1. tetragonal lead(II) titanate, uniaxial [110] strain of +1.5%: HSE06 hybrid DFT theoretical smallest direct gap 3.545 eV
2. strontium magnesium tetrafluoride (space group Cmc21): r2SCAN meta-GGA highest polar longitudinal frequency 575 cm-1
3. BaZn11Al (space group C2/m): r2SCAN meta-GGA resistivity times mean free path along worst axis 24.3 ×10⁻¹⁶ Ω m²
4. strontium metagermanate (space group C2/c), 300 K: r2SCAN meta-GGA lattice thermal conductivity 2.0 W/(m K), isotopically pure lattice thermal conductivity 2.1 W/(m K), lattice thermal conductivity in 100 nm grains 1.8 W/(m K), lattice thermal diffusivity 0.96 mm²/s, isochoric heat capacity 2.13 MJ/(m³ K), heat capacity weighted anharmonic linewidth percent of frequency 3.7
5. Co3NiSi8 (space group Pm-3m): r²SCAN with the coupling to phonons Sommerfeld coefficient γ in r2SCAN, with any correction for spin-orbit coupling 8.70 mJ/(mol K²)
6. LuPd2Si (space group Pnma), (100) surface, 10.7 Å film: r2SCAN meta-GGA surface energy 1.83 J/m²
7. C10H22 (space group P-1): r²SCAN+rVV10 nearest neighbours (C–H) 1.09 Å
8. BaBi2S4 (space group Cmcm), on the lattice of SrBi2S4: HSE06 hybrid DFT (remark: doubtful) extinction coefficient at 589 nm 0.112
9. Sn3AlZr5 (space group P63/mcm): r2SCAN meta-GGA superconducting gap 0.12 meV, London penetration depth 86 nm, coherence length 350 nm, Sommerfeld coefficient with phonon enhancement 21 mJ/(K² mol of formula units), states of both spins at Fermi level 0.67 per eV per atom, plasma energy 2.8 eV
10. magnesium germanide (111) covered by silicon(111): r²SCAN+rVV10 shortest distance across 2.60 Å
11. I4/mcm V5Si3(101) on Pm-3m NdCd(111), fit 2: r²SCAN+rVV10 work of separation 2.64 J/m², shortest distance across 2.75 Å, contact potential 0.633 eV
12. C2H12F5N6Sb (space group C2/m): r²SCAN+rVV10 volume 10.0 Å³ per atom [experiment: volume = 10.76 Å³/atom (295 K, diffraction)]